Computed values

r2SCAN+D4 predicts that silver metaphosphate in C2/m has an average volume per atom of 10.8 Å^3/atom. In experiments on AgPO3 (P21/c), the volume is 13.11 Å³/atom (diffraction). r2SCAN+rVV10 predicts that a substitutionally disordered alloy of AlₓMn₁₋ₓSb (x = 0.633) in F4̄3m has an average volume per atom of 29.3 Å^3/atom. r²SCAN gives Sr2Mg6Zn3 in P-62m an average volume per atom of 25.7 Å^3/atom. r²SCAN gives Ba₅Bi₂O₂ in Ima2 an average volume per atom of 36.1 Å^3/atom. r²SCAN predicts that HfTiInGa in P4mm has an average volume per atom of 18.5 Å^3/atom. rVV10 gives Bi₃AsS₃Te₃ in Pm an average volume per atom of 30.0 Å^3/atom. HSE06 gives Ag2CdSiSe3Te in Cm (at 1 GPa) an average volume per atom of 26.7 Å^3/atom. r²SCAN predicts that Sr₂Pt₄Ga₃Al in P4̄m2 (uniaxially strained by -1% along [001]) has an average volume per atom of 19.5 Å^3/atom. PBEsol gives AuIrS2 in R-3m an average volume per atom of 18.9 Å^3/atom. AM05 predicts that BaSrO4 in P-1 (2 + 2 superlattice) has an average volume per atom of 15.6 Å^3/atom. r2SCAN+rVV10 predicts that Zr₂Se₃S₃ in Pm has an average volume per atom of 22.9 Å^3/atom. LDA gives ScAuAg in I4mm (uniaxially strained by +1% along [110]) an average volume per atom of 17.5 Å^3/atom.